DFT results

Calculations on ZnSe (zinc(II) selenide) (at p = 2 GPa) with DFT-PBEsol (remark: without LO-TO splitting) yield a top optical phonon of 222 cm⁻¹. Experiment gives ZnSe (zinc blende, F-43m) at ambient pressure a highest zone-centre phonon of 205 cm⁻¹ (powder, 300 K, Raman scattering).
Calculations on Na2ZnGeSe4 (I-4) with r2SCAN+rVV10 yield a density of 4.04 g/cm³, an energy above competing phases of 20 meV/atom and a cohesive energy of 3.21 eV/atom.
With DFT-HSE06, we obtain for ordered Na₀.₅Li₀.₅BaH₃ (Fm3̄m) a calculated least direct gap of 3.15 eV.
Calculations on argutite (germanium oxide) with DFT-PBEsol (remark: without LO-TO splitting) yield a top optical phonon of 817 cm⁻¹. Experiment gives it a highest zone-centre phonon of 873 cm⁻¹ (rutile-type, 300 K, micro-Raman spectroscopy).
Calculations on LiN₃ (lithium azide) (C2/m) with DFT-r2SCAN yield a density of 1.90 g/cm³, an energy above competing phases of 52 meV/atom and a cohesive energy of 4.15 eV/atom. As measured, it has a density of 1.83 g/cm³ (monoclinic).
With PBE0, we obtain for a Te_I center in CsICl₂ (caesium dichloroiodide) (R3̄m) (on 1 of 8 sublattice sites) (remark: doubtful) a calculated widest gap near the Fermi level of 1.733 eV.
Calculations on CsAgF₄ (caesium tetrafluoroargentate(III)) (I4̄m2) with DFT-r2SCAN yield a net moment of 0.0 μB per atom.
With r2SCAN+rVV10, we obtain for CsAuBi (Imma) a volume of 36 Å³ per atom.